formula, symmetry, case, experiment, functional, remark, result
ZrSe3, P21/m, -, -, HSE06+D3, -, total magnetic moment per atom 0.00 μB per atom
Sr2AlAsO6, Fm-3m, -, -, r2SCAN, -, heat of formation -2.68 eV/atom
FeOCl-type ZrNBr, -, -, -, DD-r²SCANH with spin-orbit coupling, -, calculated bandgap energy 3.50 eV
NiYP, P6_3/mmc, -, -, r2SCAN, -, atomic volume 16.9 Å³ per atom
AgCaAs, P6_3/mmc, in the unit cell of CaAuAs, -, rSCAN, doubtful: the gap is so narrow that the bands may be crossed or inverted, calculated direct band gap 0.125 eV
Si2P2S, Cc, -, -, HSEsol, -, calculated bandgap energy 1.96 eV
ZnCS3, R-3c, -, -, PBEsol, -, bulk modulus B 66 GPa
Mg2Ge, I4/mcm, -, -, PBE, -, density of states within about 0.2 eV of the Fermi energy 0.394 states/eV per atom
I, C2/m, -, "I2 (rhombic, Cmce): density 4.93 g/cm³", r²SCAN+D3, -, calculated density 4.99 g/cm^3; energy above the convex hull of competing phases -2 meV atom⁻¹; electronic DOS g(E_F) 0.09 per eV per atom
MnLiN, P4/nmm, -, -, r2SCAN, -, CBM effective mass 0.76 m₀
FeCrHf2Ge2, P2_1/m, -, -, r2SCAN, -, largest atom-resolved magnetic moment 2.75 Bohr magnetons; net magnetization 0.00 T; absolute value of the spin polarization at E_F 0.0 %; min(E_non-FM) − E_FM -118 meV per magnetic atom
3C-Ag, -, -, volume 16.87 Å³/atom (diffraction), PBEsol, -, atomic volume 16.6 Å³ per atom
MgGe(BO3)2, R-3, -, -, PBE, -, calculated density 3.94 g/cm^3; cohesive energy E_c 5.90 eV/atom
VCsTeO6, Imma, -, -, HSE06, -, calculated bandgap energy 2.87 eV
Lu2AgCuTe4, Cm, -, -, r²SCAN+rVV10, -, atomic volume 27.9 Å³ per atom
NaTl-type ZnLi, -, -, -, PBEsol with the coupling to phonons, -, electronic specific heat coefficient γ 2.04 mJ/(mol K²)
cubic BP, -, +0.75% (110) biaxial strain, unstrained BP (F-43m): volume 11.68 Å³/atom (diffraction), GFN1-xTB (tight binding), -, atomic volume 12.1 Å³ per atom
CaSr2TeO6, I4/m, -, CaSr2TeO6 (P21/c): volume 13.91 Å³/atom (diffraction), r2SCAN, -, atomic volume 13.9 Å³ per atom
Al6PAs5, Pm, -3% biaxial strain in the (001) plane, -, PBE, -, CBM effective mass 0.30 m₀
Al2Li3, R-3m, -, -, PBEsol, -, intrinsic resistivity at 300 K 9.9 μΩ·cm
Mo2Ti, I4/mmm, -, -, PET-MAD-S 1.6 (machine-learned potential), -, bulk modulus B 162 GPa
Al2NiCo, P4/mmm, +2% (001) biaxial strain, -, EAM (force field), -, strain energy E_s 6.708 meV atom⁻¹; ⟨σ_∥⟩ (tension positive) 4.673 GPa
TaKO2Cl2, P4/mmm, -, -, r2SCAN, -, clamped-ion dielectric permittivity ε(∞) 3.76; frequency of the lowest-lying optical mode -115 cm^-1; highest optical phonon frequency for q → 0 including the nonanalytic term 782 cm^-1; largest principal refractive index 1.99; max. principal BEC of Ta 9.89 e
VCsO3, Pbcm, -, -, PBE, -, calculated density 3.37 g/cm^3; energy above the convex hull of competing phases -41 meV atom⁻¹; cohesive energy E_c 5.48 eV/atom